r2SCAN+rVV10 run on tetragonal Li₂La₂Sb₂S in I4/mmm finished: E above hull = 77 meV/atom, crystal binding energy relative to isolated atoms = 4.35 eV per atom, mass per unit volume = 4.99 g/cc, formation energy E_f calculated with spin–orbit coupling (SOC) = -1.442 eV per atom
r2SCAN+rVV10 run on monoclinic Ca₄SnSe₅ in C2/m finished: E above hull = 30 meV/atom, crystal binding energy relative to isolated atoms = 4.52 eV per atom, mass per unit volume = 4.27 g/cc, formation energy E_f calculated with spin–orbit coupling (SOC) = -1.931 eV per atom
r2SCAN+rVV10 run on orthorhombic Cs₂LiGeCl₅ in Cmc2₁ finished: E above hull = 61 meV/atom, crystal binding energy relative to isolated atoms = 3.35 eV per atom, mass per unit volume = 3.20 g/cc
r2SCAN+rVV10 run on tetragonal Fr₂SbCl₅ in I4mm finished: E above hull = 21 meV/atom, mass per unit volume = 4.34 g/cc, formation energy E_f calculated with spin–orbit coupling (SOC) = -1.740 eV per atom
r2SCAN run on CuGa5Se8 in P-42m finished: E above hull = 2 meV/atom, crystal binding energy relative to isolated atoms = 3.40 eV per atom, mass per unit volume = 5.18 g/cc
r2SCAN+rVV10 run on tetragonal In₂HfBr₅Cl in I4mm finished: E above hull = 12 meV/atom, crystal binding energy relative to isolated atoms = 3.61 eV per atom, mass per unit volume = 5.03 g/cc, formation energy E_f calculated with spin–orbit coupling (SOC) = -1.301 eV per atom
r2SCAN run on Ce2MgNi2 in P4/mbm (remark: One structure of this formula that might lie lower, Ce2MgNi2 (from the Materials Project, space group P2_1/c, with 40 atoms in its primitive cell), went uncalculated, so the energy above the hull may be too low) finished: E above hull = 64 meV/atom
r2SCAN+rVV10 run on monoclinic Cs₃Nd₂ErSe₆ in C2/m (remark: 4f levels left out) finished: E above hull = 6 meV/atom, mass per unit volume = 5.54 g/cc
r2SCAN+rVV10 run on monoclinic CsKTlCl₃ in P2₁/m finished: E above hull = 47 meV/atom, crystal binding energy relative to isolated atoms = 3.23 eV per atom, mass per unit volume = 3.89 g/cc, formation energy E_f calculated with spin–orbit coupling (SOC) = -1.873 eV per atom
r2SCAN+rVV10 run on rhombohedral ordered Na₀.₅Li₀.₅GeCl₃ in R3 finished: E above hull = 30 meV/atom, crystal binding energy relative to isolated atoms = 3.28 eV per atom, mass per unit volume = 2.46 g/cc
r2SCAN+U run on orthorhombic NiSbO₂ in C222₁ finished: E above hull = 295 meV/atom, mass per unit volume = 6.35 g/cc, formation energy E_f calculated with spin–orbit coupling (SOC) = -0.963 eV per atom
r2SCAN run on orthorhombic CuInZrTe₂S in Cmcm finished: E above hull = 96 meV/atom, crystal binding energy relative to isolated atoms = 4.03 eV per atom, mass per unit volume = 6.16 g/cc, formation energy E_f calculated with spin–orbit coupling (SOC) = -0.781 eV per atom